formula, symmetry, case, observed, functional, result
ferroelectric LiNbO3, R3c, -, "linear thermal expansion coefficient 11.1 10⁻⁶/K (polycrystal, 293 K), heat capacity 88.5 J/(mol K) (trigonal, 298 K), standard entropy 85.4 J/(mol K) (hexagonal, 298 K)", PBEsol, mean linear thermal expansion coefficient at 300 K 11.97 10⁻⁶/K; mean Grüneisen parameter at 300 K 1.379; heat capacity at constant pressure at 300 K 96.60 J/(mol K); entropy at 298.15 K 87.35 J/(mol K)
monoclinic In3GaN4 (indium gallium nitride), #8, -, -, PBEsol, mean linear thermal expansion coefficient at 300 K 3.902 10⁻⁶/K; mean Grüneisen parameter at 300 K 0.758; heat capacity at constant pressure at 300 K 154.64 J/(mol K); entropy at 298.15 K 172.80 J/(mol K)
alpha-AlF3, -, -, "heat capacity 75.08 J/(mol K) (298.15 K, evaluated compilation), standard entropy 66.23 J/(mol K) (298 K)", r2SCAN, mean linear thermal expansion coefficient at 300 K 17.29 10⁻⁶/K; thermal expansion coefficient across the c axis at 300 K 25.09 10⁻⁶/K; thermal expansion coefficient along the c axis at 300 K 1.708 10⁻⁶/K; mean Grüneisen parameter at 300 K 0.707; heat capacity at constant pressure at 300 K 74.08 J/(mol K); entropy at 298.15 K 64.24 J/(mol K)
palladinite (PdO), -, -, "linear thermal expansion coefficient 7.7 10⁻⁶/K (tetragonal, along c, 293 to 1023 K), heat capacity 31.4 J/(mol K) (298 K), standard entropy 39.3 J/(mol K) (298 K)", PBEsol, mean linear thermal expansion coefficient at 300 K 5.219 10⁻⁶/K; mean Grüneisen parameter at 300 K 1.058; heat capacity at constant pressure at 300 K 38.44 J/(mol K); entropy at 298.15 K 40.70 J/(mol K)
orthorhombic Sc2AlN3 (scandium aluminum nitride), #47, -, -, PBEsol, mean linear thermal expansion coefficient at 300 K 10.83 10⁻⁶/K; mean Grüneisen parameter at 300 K 2.410; heat capacity at constant pressure at 300 K 114.36 J/(mol K); entropy at 298.15 K 94.08 J/(mol K)
trigonal Y2TiAl9 intermetallic, #164, -, -, PBEsol, mean linear thermal expansion coefficient at 300 K 13.10 10⁻⁶/K; mean Grüneisen parameter at 300 K 1.633; heat capacity at constant pressure at 300 K 278.0 J/(mol K); entropy at 298.15 K 305.3 J/(mol K)
rock-salt LiCl, Fm-3m, -, "linear thermal expansion coefficient 43.8 10⁻⁶/K (293 K), Grüneisen parameter 1.639 (rock salt, 300 K, from measured expansion, bulk modulus and Cp, ultrasonic pulse), heat capacity 12 cal/(mol K) (298 K), standard entropy 59.3 J/(mol K) (cubic, 298 K)", LDA, mean linear thermal expansion coefficient at 300 K 35.77 10⁻⁶/K; mean Grüneisen parameter at 300 K 1.797; heat capacity at constant pressure at 300 K 47.98 J/(mol K); entropy at 298.15 K 54.56 J/(mol K)
cubic Cd3SnSe4 (cadmium tin selenide), #221, -, -, PBEsol, mean linear thermal expansion coefficient at 300 K 19.23 10⁻⁶/K; mean Grüneisen parameter at 300 K 2.235; heat capacity at constant pressure at 300 K 203.84 J/(mol K); entropy at 298.15 K 357.12 J/(mol K)
zinc blende BP, #216, -, "linear thermal expansion coefficient 3 10⁻⁶/K (300 K), heat capacity 29.6 J/(mol K) (cubic), standard entropy 26.8 J/(mol K) (zincblende, 298.15 K)", r2SCAN, mean linear thermal expansion coefficient at 300 K 2.975 10⁻⁶/K; mean Grüneisen parameter at 300 K 0.737; heat capacity at constant pressure at 300 K 28.98 J/(mol K); entropy at 298.15 K 18.942 J/(mol K)
tetragonal SiSe2, #122, -, SiSe2 (phase not stated): standard entropy 94.2 J/(mol K) (298 K), PBEsol, mean linear thermal expansion coefficient at 300 K 11.13 10⁻⁶/K; mean Grüneisen parameter at 300 K 0.500; heat capacity at constant pressure at 300 K 67.05 J/(mol K); entropy at 298.15 K 99.81 J/(mol K)
triclinic Be3MgP2N6, #1, -, -, r2SCAN, mean linear thermal expansion coefficient at 300 K 4.332 10⁻⁶/K; mean Grüneisen parameter at 300 K 1.056; heat capacity at constant pressure at 300 K 160.3 J/(mol K); entropy at 298.15 K 97.08 J/(mol K)
SiCO4, C2221, -, -, r2SCAN, mean linear thermal expansion coefficient at 300 K 7.745 10⁻⁶/K; mean Grüneisen parameter at 300 K 0.661; heat capacity at constant pressure at 300 K 78.24 J/(mol K); entropy at 298.15 K 65.10 J/(mol K)
monoclinic OsRuSe4 (osmium ruthenium selenide), #14, -, -, PET-OMAD-S (machine-learned potential), mean linear thermal expansion coefficient at 300 K 7.866 10⁻⁶/K; mean Grüneisen parameter at 300 K 1.631; heat capacity at constant pressure at 300 K 139.80 J/(mol K); entropy at 298.15 K 169.62 J/(mol K)
tetragonal GaBN2, #115, -, -, PET-OMAD-S (machine-learned potential), mean linear thermal expansion coefficient at 300 K 3.627 10⁻⁶/K; mean Grüneisen parameter at 300 K 0.990; heat capacity at constant pressure at 300 K 57.08 J/(mol K); entropy at 298.15 K 40.80 J/(mol K)
ScAlRu2, Fm-3m, -, -, PBEsol, mean linear thermal expansion coefficient at 300 K 8.974 10⁻⁶/K; mean Grüneisen parameter at 300 K 1.827; heat capacity at constant pressure at 300 K 95.64 J/(mol K); entropy at 298.15 K 118.08 J/(mol K)
β-GaN, -, -, "GaN (P63mc): heat capacity 35.16 J/(mol K) (300 K, handbook value), standard entropy 36.4 J/(mol K) (at 298 K, by low-temperature heat-capacity calorimetry); GaN (hexagonal, P63mc): linear thermal expansion coefficient 5.59 10⁻⁶/K", PET-OMAD-S (machine-learned potential), mean linear thermal expansion coefficient at 300 K 4.111 10⁻⁶/K; mean Grüneisen parameter at 300 K 0.849; heat capacity at constant pressure at 300 K 35.92 J/(mol K); entropy at 298.15 K 33.52 J/(mol K)
Cu3Au-type Pt3Zr, -, -, -, r2SCAN, mean linear thermal expansion coefficient at 300 K 8.352 10⁻⁶/K; mean Grüneisen parameter at 300 K 2.475; heat capacity at constant pressure at 300 K 98.36 J/(mol K); entropy at 298.15 K 151.80 J/(mol K)
rhombohedral PdPt3As8 (palladium platinum arsenide), #148, -, -, PBEsol, mean linear thermal expansion coefficient at 300 K 7.317 10⁻⁶/K; mean Grüneisen parameter at 300 K 1.518; heat capacity at constant pressure at 300 K 280.9 J/(mol K); entropy at 298.15 K 359.2 J/(mol K)
gamma-CuI, #216, pressurized to 1 GPa, "CuI (F-43m) at ambient pressure: linear thermal expansion coefficient 19.2 10⁻⁶/K, heat capacity 54.06 J/(mol K) (powder, 298.15 K, low-temperature data of King et al.), standard entropy 96.7 J/(mol K) (298 K)", PET-OMAD-S (machine-learned potential), mean linear thermal expansion coefficient at 300 K 9.621 10⁻⁶/K; mean Grüneisen parameter at 300 K 1.000; heat capacity at constant pressure at 300 K 48.88 J/(mol K); entropy at 298.15 K 88.72 J/(mol K)
tetragonal NiPdIn2 intermetallic, #123, -, -, PET-OMAD-S (machine-learned potential), mean linear thermal expansion coefficient at 300 K 18.21 10⁻⁶/K; mean Grüneisen parameter at 300 K 2.834; heat capacity at constant pressure at 300 K 101.40 J/(mol K); entropy at 298.15 K 167.80 J/(mol K)
gamma-MoC, -, -, "MoC (phase not stated): linear thermal expansion coefficient 5.67 10⁻⁶/K (298 to 1273 K), heat capacity 30.7 J/(mol K) (298 K), standard entropy 8.2 cal/(mol K) (298 K)", r2SCAN, mean linear thermal expansion coefficient at 300 K 3.932 10⁻⁶/K; mean Grüneisen parameter at 300 K 1.518; heat capacity at constant pressure at 300 K 35.20 J/(mol K); entropy at 298.15 K 26.88 J/(mol K)
CaH2, Fm-3m, -, "CaH2 (Pnma): heat capacity 41 J/(mol K) (single crystal, 298 K), standard entropy 41.4 J/(mol K) (single crystal, 298 K)", PBEsol, mean linear thermal expansion coefficient at 300 K 12.34 10⁻⁶/K; mean Grüneisen parameter at 300 K 1.040; heat capacity at constant pressure at 300 K 39.06 J/(mol K); entropy at 298.15 K 35.88 J/(mol K)
tetragonal TiGeO4, #119, -, -, PBEsol, mean linear thermal expansion coefficient at 300 K 3.369 10⁻⁶/K; mean Grüneisen parameter at 300 K 0.717; heat capacity at constant pressure at 300 K 108.00 J/(mol K); entropy at 298.15 K 92.82 J/(mol K)
chalcopyrite CuInSe2, I-42d, -, "linear thermal expansion coefficient 6.6 10⁻⁶/K, standard entropy 163 J/(mol K) (298 K, EMF)", r2SCAN, mean linear thermal expansion coefficient at 300 K 8.180 10⁻⁶/K; mean Grüneisen parameter at 300 K 0.929; heat capacity at constant pressure at 300 K 96.32 J/(mol K); entropy at 298.15 K 159.00 J/(mol K)
Mo6GaGe, Pm-3, -, -, r2SCAN, mean linear thermal expansion coefficient at 300 K 6.271 10⁻⁶/K; mean Grüneisen parameter at 300 K 1.820; heat capacity at constant pressure at 300 K 188.88 J/(mol K); entropy at 298.15 K 226.72 J/(mol K)
SnPbTe2, P4/mmm, -, -, PBEsol, mean linear thermal expansion coefficient at 300 K 21.55 10⁻⁶/K; mean Grüneisen parameter at 300 K 2.421; heat capacity at constant pressure at 300 K 103.24 J/(mol K); entropy at 298.15 K 211.48 J/(mol K)
monoclinic InYSi2O7, #5, -, -, PET-OMAD-S (machine-learned potential), mean linear thermal expansion coefficient at 300 K 1.536 10⁻⁶/K; mean Grüneisen parameter at 300 K 0.278; heat capacity at constant pressure at 300 K 190.7 J/(mol K); entropy at 298.15 K 188.9 J/(mol K)
rock salt CsBr, #225, -, "CsBr (CsCl structure, Pm-3m): Grüneisen parameter 1.93 (298 K, thermal expansion data); CsBr (Pm-3m): heat capacity 52.9 J/(mol K) (298 K), standard entropy 113.1 J/(mol K) (298.15 K, evaluated compilation); CsBr (cubic, Pm-3m): linear thermal expansion coefficient 48 10⁻⁶/K (single crystal)", PBEsol, mean linear thermal expansion coefficient at 300 K 37.35 10⁻⁶/K; mean Grüneisen parameter at 300 K 1.595; heat capacity at constant pressure at 300 K 52.18 J/(mol K); entropy at 298.15 K 117.04 J/(mol K)
Ni3PdSi8, Pm-3m, -, -, PBEsol, mean linear thermal expansion coefficient at 300 K 10.08 10⁻⁶/K; mean Grüneisen parameter at 300 K 1.724; heat capacity at constant pressure at 300 K 268.0 J/(mol K); entropy at 298.15 K 281.3 J/(mol K)
tetragonal YBiV2O8 (yttrium bismuth vanadium oxide), #119, -, -, r2SCAN, mean linear thermal expansion coefficient at 300 K 5.149 10⁻⁶/K; thermal expansion coefficient across the c axis at 300 K 3.218 10⁻⁶/K; thermal expansion coefficient along the c axis at 300 K 9.010 10⁻⁶/K; mean Grüneisen parameter at 300 K 0.886; heat capacity at constant pressure at 300 K 227.2 J/(mol K); entropy at 298.15 K 253.8 J/(mol K)
cubic SrF2, #225, -, "linear thermal expansion coefficient 18.1 10⁻⁶/K (fluorite, single crystal), Grüneisen parameter 1.604 (fluorite, 300 K), heat capacity 69.9 J/(mol K) (polycrystal, cast), standard entropy 82.11 J/(mol K) (298.15 K, evaluated compilation)", PBEsol, mean linear thermal expansion coefficient at 300 K 17.67 10⁻⁶/K; mean Grüneisen parameter at 300 K 1.663; heat capacity at constant pressure at 300 K 69.75 J/(mol K); entropy at 298.15 K 81.87 J/(mol K)
tetragonal LaYP2 (lanthanum yttrium phosphide), #123, -, -, r2SCAN, mean linear thermal expansion coefficient at 300 K 9.243 10⁻⁶/K; mean Grüneisen parameter at 300 K 1.486; heat capacity at constant pressure at 300 K 94.48 J/(mol K); entropy at 298.15 K 125.72 J/(mol K)